DFT results

Q: What does DFT (PBEsol) give for Li2NbVSe4 in P-6m2?
A: The lattice constant a is 3.425 Å, the lattice constant c is 13.39 Å, the density is 5.783 g/cm³, the mean distance to the nearest neighbour is 2.565 Å and the shortest distance between two atoms is 2.500 Å.

Task: estimate the DFT (r2SCAN) result for RaMoF6 in R-3m (+2% biaxial strain in the (11-20) plane).
Answer: lattice constant a 7.734 Å, lattice constant c 7.602 Å, density 5.615 g/cm³, mean distance to the nearest neighbour 2.071 Å, shortest distance from F to its first shell of neighbours 1.944 Å and longest distance from F to its first shell of neighbours 1.979 Å

Task: estimate the hybrid DFT (HSE06) result for NaLi3Be2S4 in Cm (at 2 GPa).
Answer: lattice constant a 11.59 Å, lattice constant b 5.242 Å, lattice constant c 5.679 Å, density 2.098 g/cm³, mean distance to the nearest neighbour 2.259 Å and shortest distance from S to its first shell of neighbours 2.081 Å

Task: estimate the DFT (r2SCAN) result for Al3P2Sb in I-4m2 (under uniaxial strain of -1% in the [001] direction).
Answer: lattice constant a 4.047 Å, lattice constant c 16.93 Å, density 3.169 g/cm³, mean distance to the nearest neighbour 2.437 Å, shortest distance from Al to its first shell of neighbours 2.402 Å and longest distance from Al to its first shell of neighbours 2.603 Å

As measured, RuSe2 (Pa-3) has a = 5.93 Å (C2 (pyrite type), diffraction).
Task: estimate the optB88-vdW result for RuSe2 in Pa-3.
Answer: lattice constant a 6.023 Å

Task: estimate the DFT (r2SCAN) result for MgCd2ZnSe4 in P-42m.
Answer: lattice constant a 5.967 Å and lattice constant c 5.970 Å

Measurements on PbCuAsS3 (Pmn21) find a = 7.634, b = 8.076, c = 8.737 Å (diffraction, on the paper's own axes).
Task: estimate the DFT (PBE) result for PbCuAsS3 in Pmn21.
Answer: lattice constant a 7.701 Å, lattice constant b 8.214 Å and lattice constant c 9.066 Å

Task: estimate the DFT (r2SCAN) result for Al4N2AsSb in Pmm2 (-2% (100) biaxial strain) (remark: doubtful: the k-mesh, or the interpolation on it, may be too coarse).
Answer: lattice constant a 3.432 Å, density 4.248 g/cm³, mean distance to the nearest neighbour 2.084 Å, shortest distance from Sb to its first shell of neighbours 2.589 Å, longest distance from Sb to its first shell of neighbours 2.701 Å and strain normal to the (100) plane 2.846 %

Task: estimate the DFT (r2SCAN) result for W substituting for Si in B20 NiSi in P213 (1 in 16).
Answer: lattice constant a 4.503 Å, mean distance from the doped site to its 7 nearest neighbours 2.564 Å and change in volume per atom 2.579 %

Q: What does DFT (r2SCAN) give for Lu substituting for Sn in Ti2Sn in P63/mmc (1 in 12)?
A: The lattice constant a is 4.742 Å, the lattice constant c is 5.651 Å, the mean distance from the doped site to its 11 nearest neighbours is 3.002 Å and the change in volume per atom is 1.055 %.

Task: estimate the DFT (r2SCAN) result for Ca2LaAu2 in P4/mbm.
Answer: lattice constant a 7.943 Å, lattice constant c 4.423 Å, density 7.294 g/cm³, mean distance to the nearest neighbour 3.091 Å and shortest distance between two atoms 2.960 Å

Q: What does DFT (PBEsol) give for CsBiSe2 in R3m?
A: The lattice constant a is 4.284 Å, the lattice constant c is 24.96 Å, the density is 6.277 g/cm³ and the mean distance to the nearest neighbour is 3.098 Å.

Q: What does DFT (r2SCAN) give for a lanthanum-for-barium substitution in BaPd5 in P6/mmm (1-in-6 replacement)?
A: The lattice constant a is 5.505 Å, the lattice constant c is 4.385 Å, the mean distance from the doped site to its 18 nearest neighbours is 3.353 Å and the change in volume per atom is -0.732 %.

Task: estimate the DFT (r2SCAN) result for La2Rh4AgSb3 in P-4m2.
Answer: lattice constant a 4.398 Å and lattice constant c 11.00 Å

Task: estimate the DFT (r2SCAN) result for CsInBr3 in Imm2 (-4.5% (001) biaxial strain).
Answer: lattice constant a 8.907 Å, lattice constant b 14.12 Å, lattice constant c 6.681 Å, density 3.853 g/cm³, mean distance to the nearest neighbour 2.770 Å and shortest distance from Cs to its first shell of neighbours 3.547 Å

Q: What does HSE06+D3 give for CaClI in C2/m (under uniaxial strain of -1.5% in the [001] direction)?
A: The lattice constant a is 14.31 Å, the lattice constant b is 4.348 Å, the lattice constant c is 7.311 Å, the density is 3.151 g/cm³, the mean distance to the nearest neighbour is 2.863 Å and the shortest distance from Ca to its first shell of neighbours is 2.734 Å.